crystal; symmetry; lab value; functional; remark; E_form [eV atom⁻¹]
Yb2Zn17; R-3m; -; r2SCAN meta-GGA; -; -0.24
Li3BN2 (lithium boronitride); P4_2/mnm; formation enthalpy -534 kJ/mol; r2SCAN meta-GGA; -; -0.96
Ni2MnIn; Fm-3m; formation enthalpy -98 kJ/mol (by direct reaction calorimetry); r2SCAN meta-GGA; -; -0.21
Sc3AlSi2; Immm; -; DFT-LDA; -; -0.76
SrAs2Se3S; P1; -; r2SCAN meta-GGA; -; -0.75
MgHg2ZnSe4; P-42m; -; PET-OMat-S (machine-learned potential); -; -0.57
Mo4Zn5Ga5; Cmmm; -; r2SCAN meta-GGA; -; -0.09
ZrVSn; I4/mmm; -; GGA-PBEsol; -; -0.33
RbSc(SeO3)2; P6_3mc; -; r²SCAN+D4; -; -1.92
CdHgSTe; Pmm2; -; r2SCAN meta-GGA; -; -0.42
PdCrO4; Cmcm; -; r2SCAN meta-GGA; -; -1.31
MgGa2HfO6; R3; -; GGA-PBEsol; -; -2.59
Cs2AgNiO4; Amm2; -; r²SCAN+U; -; -1.03
Y5RhAg4; P4/mmm; -; r2SCAN meta-GGA; -; -0.43
Rb2PtO2; Immm; -; GGA-PBEsol; -; -1.03
La6Au2In; Immm; -; r2SCAN meta-GGA; -; -0.53
CdZn6Se7; R3m; -; r²SCAN+SOC; -; -0.82
Ba2PbBiO6; R-3; -; r²SCAN+rVV10; -; -2.04
pyrochlore bismuth tin oxide; Fd-3m; -; r²SCAN+rVV10; -; -1.69
SrBeSi; Pnma; -; r2SCAN meta-GGA; -; -0.29
Ti3RuGa2Ge3; P21/c; -; r2SCAN meta-GGA; -; -0.53
CaBi2O4; C2/m; -; DFT-LDA; doubtful: it includes the strain energy of another functional's geometry; -2.02
zircon-type YAsO4; I41/amd; -; HSEsol; -; -2.59
K2IF7; C2/c; -; r2SCAN meta-GGA; -; -2.25
La3Mg2Zn7; R-3m; -; r2SCAN meta-GGA; -; -0.29
Mo2Ru5SiB2; P4/mbm; -; r2SCAN meta-GGA; -; -0.42
La3Ga2Al3; Cmcm; -; r2SCAN meta-GGA; -; -0.59
rutile iridium(IV) oxide; -; formation enthalpy -241.5 kJ/mol, or -0.8343 eV/atom (298 K); GGA-PBEsol; -; -0.88
Au2AgSn; P4/mmm; -; HSE06 hybrid DFT; -; -0.06
SrLa5Al3; P6_3/mcm; -; r2SCAN meta-GGA; -; -0.26
LaIr2O6; P-31m; -; r2SCAN meta-GGA; -; -1.66
LaTaO4 (lanthanum orthotantalate); Pbca; -; MACE-MPA-0 (machine-learned potential); -; -3.41